Simulation summary

1. TmSb (Pm-3m): r²SCAN+rVV10 volume per atom 25.9 A^3/atom; vs experiment: TmSb (Fm-3m): volume 29.65 Å³/atom (diffraction)
2. alpha-NbO2 (I41/a), at 600 K: DFT-r2SCAN median free path of the heat carriers 11 nm, median v_g of heat-carrying phonons 3.5 km/s, τ_median of heat-conducting phonons 3.2 ps
3. SmGa (Cmcm): DFT-r2SCAN R at λ = 450 nm 42 %, R at λ = 550 nm 43 %, R at λ = 633 nm 43 %, R at λ = 650 nm 43 %
4. Fe2PtPdNi2 (P4/mmm), (110) surface, 11.1 Å film: DFT-r2SCAN calculated energy gap 0.00 eV
5. B1 O9 Pr3 W1 (P63, no. 173): DFT-HSE06 (remark: 4f levels left out) calculated energy gap 4.89 eV
6. Mn3 Zn11 (Immm, no. 71): DFT-r2SCAN shortest Zn–Zn distance 2.47 Å, minimum Mn–Zn interatomic distance 2.67 Å, shortest Mn–Mn distance 2.75 Å
7. copper monoselenide (P-3m1, no. 164): DFT-r2SCAN volume per atom 19.7 A^3/atom; vs experiment: CuSe (P63/mmc): volume 19.31 Å³/atom (diffraction)
8. Al2 Ir2 La1 (P4/nmm, no. 129): DFT-r2SCAN minimum Ir–Al interatomic distance 2.47 Å, minimum La–Ir interatomic distance 3.26 Å
9. Pt2 W1 (Immm, no. 71): DFT-r2SCAN energy below which phonons contribute half of the electrical resistivity at 77 K 13 meV
10. Ir1 La6 O12 (R-3, no. 148): DFT-r2SCAN cohesive energy with SOC 6.49 eV atom⁻¹
11. Eu1 Ge4 In2 Ir4 (I-42m, no. 121), 600 K: DFT-r2SCAN cubic anharmonicity of the forces at classical thermal amplitudes as a percentage of the harmonic term 23, four-phonon percentage of the total scattering rate of heat-carrying phonons 9, tunnelling contribution as a percentage of thermal conductivity 12
12. MgHgTe2 (C2/c): r²SCAN+rVV10 shifted to the HSE06 gap refractive index at 589 nm nearly normal to the bc plane 2.97, index of refraction for b-polarized light (589 nm) 3.50, refractive index n for 589 nm light polarised at 5° to the c axis 3.91
13. Ca2Ni2In (Immm): DFT-r2SCAN 3d-projected local density of states at the Fermi level per eV per calcium atom 0.35, 3d-projected local density of states at the Fermi level per eV per nickel atom 0.64, 5s-projected local density of states at the Fermi level per eV per indium atom 0.043, 5p-projected local density of states at the Fermi level per eV per indium atom 1.01
14. SrNiSn2 (R-3m): DFT-r2SCAN average Bader volume of Sr 21.1 Å3, average Bader volume of Ni 18.2 Å3, average Bader volume of Sn 30.6 Å3
15. K1 Ni1 Np1 Se3 (P21/m, no. 11): r²SCAN+rVV10 principal component of the electric field gradient at the potassium site -0.75 ×10²¹ V/m², EFG asymmetry parameter η at the K site 0.47, magnitude of C_Q(K) 1.10 MHz, highest K NQR frequency 0.570 MHz, principal component of the electric field gradient at the nickel site 3.77 ×10²¹ V/m², EFG asymmetry parameter η at the Ni site 0.77
16. CaO2 (Pna21): HSE06+BSE binding energy of the first direct exciton 2.505 eV, energy of the first bright exciton 5.211 eV, real part of the complex refractive index at 589 nm with excitonic effects 1.852; vs experiment: CaO2 (tetragonal, I4/mmm): refractive index 1.895 (at 589 nm)
17. Br2 Fr1 Tl1 (R-3m, no. 166): r²SCAN+rVV10 E_hull 56 meV/atom, mass density 5.76 g/cm³, ΔE_f with SOC -1.374 eV atom⁻¹
18. Ag3 Br6 Cl2 Pd1 (C2/m, no. 12): r²SCAN+rVV10 unscreened plasma frequency 1.41 eV, rms electron group velocity at E_F 1.80 ×10⁵ m/s, ρλ 50.8 ×10⁻¹⁶ Ω m², smallest principal plasma frequency 0.94 eV, highest plasma frequency ω_p in any direction 1.99 eV, resistivity scaling figure of merit ρλ for the best axis 28.4 ×10⁻¹⁶ Ω m²
19. Fe5 Ga1 P1 (P4/mmm, no. 123): DFT-r2SCAN Fe 3d orbital occupancy per atom 6.8, mean energy of the filled iron 3d states measured from the Fermi level -2.84 eV, Ga 4s orbital occupancy per atom 1.3, mean energy of the filled gallium 4s states measured from the Fermi level -7.98 eV, Ga 4p orbital occupancy per atom 2.8, mean energy of the filled gallium 4p states measured from the Fermi level -4.06 eV
20. Br1 I2 K3 (P-3m1, no. 164): r²SCAN+rVV10 average QTAIM charge of K 0.83 e, average QTAIM charge of I -0.82 e, average QTAIM charge of Br -0.85 e
21. P2 Pd7 Y1 (I4/mmm, no. 139): DFT-r2SCAN real part of the dielectric function at 633 nm 5.0, imaginary dielectric function ε_2(633 nm) 23
22. Pd4Pt4Te (I4/mmm): DFT-r2SCAN 4d-projected local density of states at the Fermi level per eV per palladium atom 0.68, 5d-projected local density of states at the Fermi level per eV per platinum atom 1.06, 5s-projected local density of states at the Fermi level per eV per tellurium atom 0.086, 5p-projected local density of states at the Fermi level per eV per tellurium atom 0.23
23. Ca1 O4 Sn2 (Imma, no. 74): r²SCAN shifted to the HSE06 gap refractive index n along [100] at λ = 589 nm 2.38, index of refraction for b-polarized light (589 nm) 2.26, c-axis refractive index at 589 nm 2.25
24. Mn6 Pb1 Sn1 (P-6m2, no. 187): DFT-r2SCAN bulk elastic modulus 67 GPa